First-principles data

1. Pt(111)/BeO(10−10): r2SCAN+rVV10 (remark: this method failed a lab check: a work of adhesion's change between two substrates) work of separation W_sep 0.870 J/m², metal–substrate work of adhesion W_a (not exceeding 2σ_metal) 0.868 J/m², contact angle 126 deg
2. BaFe2Se3 (space group Pmc21), at 300 K: r2SCAN+rVV10 v_median of heat carriers along the axis of smallest κ 1.3 km/s, median lifetime of heat-carrying phonons along the direction of lowest thermal conductivity 9.4 ps
3. CdZn4Se4Te (space group #44): r²SCAN softest optical mode frequency at q = 0 (negative if unstable) 36.18 cm^-1
4. Heusler YbPd2Sn: r²SCAN calculated E_gap with SO coupling 0.00 eV; vs measured: band gap = 0 eV (a metal, no gap)
5. BaLa2S4 (space group Fd-3m): PBEsol+D3 (remark: doubtful: it includes the strain energy of another functional's geometry) formation enthalpy -2.21 eV atom⁻¹
6. Eu6SbO12 (space group #148): r²SCAN magnetic moment per atom 1.84 μ_B/atom
7. Sc3Bi2Te(1 0 -1) surface (space group #12), top layer Sc3Bi2Te, then Sc3Bi2Te: r2SCAN+rVV10 vertical relaxation of surface scandium (negative towards the centre of the slab) -0.24 Å, vertical relaxation of surface bismuth (negative towards the centre of the slab) 0.25 Å, vertical relaxation of surface tellurium (negative towards the centre of the slab) 0.12 Å
8. PbSnTe2 (space group R3m), +2.4% uniaxial strain along [1-100]: optB88-vdW strain energy 2.133 meV/atom, applied uniaxial stress (σ > 0 for tension) 0.825 GPa
9. Li3(NH)(NH2) (space group #6): r²SCAN average net Bader charge per Li atom 0.88 e, average net Bader charge per N atom -1.69 e, average net Bader charge per H atom 0.25 e
10. MoTe2 monolayer in contact with HfTe2: r2SCAN+rVV10 ideal work of separation (unrelaxed) 0.264 J/m², interfacial separation d_int 3.761 Å, work function Φ of the contact 4.876 eV, vacuum level shift on adding the 2D layer -0.098 eV
11. CsAsF4 (space group P21): r²SCAN energy above the convex hull 0.0 meV/atom, cohesive energy E_c 3.76 eV atom⁻¹, ρ 3.76 g cm⁻³
12. HgGa2SnAsP3 (space group Cm): r2SCAN+rVV10 ρ 5.63 g cm⁻³, decomposition energy (negative if stable) 55 meV/atom, cohesive energy E_c 3.22 eV atom⁻¹
13. YSc3P4 (space group #221): GGA-PBEsol formation enthalpy -1.55 eV atom⁻¹
14. half-Heusler DyAuPb: r²SCAN imaginary dielectric function ε_2 (interband only) at 3 eV 14, imaginary dielectric function ε_2 (interband only) at 5 eV 7.9
15. C5H4N2O3S2 (space group #2): r2SCAN+rVV10 formation enthalpy -0.41 eV atom⁻¹
16. Ba3Pd2Au4 (space group #12): r²SCAN bulk modulus K 54 GPa